Computed values

When WC-type NbN (-3% [11-20] uniaxial strain) is calculated with HSEsol, the V/N is 10.3 A^3/atom. In the lab, unstrained NbN (P-6m2) shows a volume of 10.44 Å³/atom (diffraction).
When Ti₂W₂AlC₃ in P-6m2, #187 is calculated with r2SCAN meta-GGA, the V/N is 11.6 A^3/atom.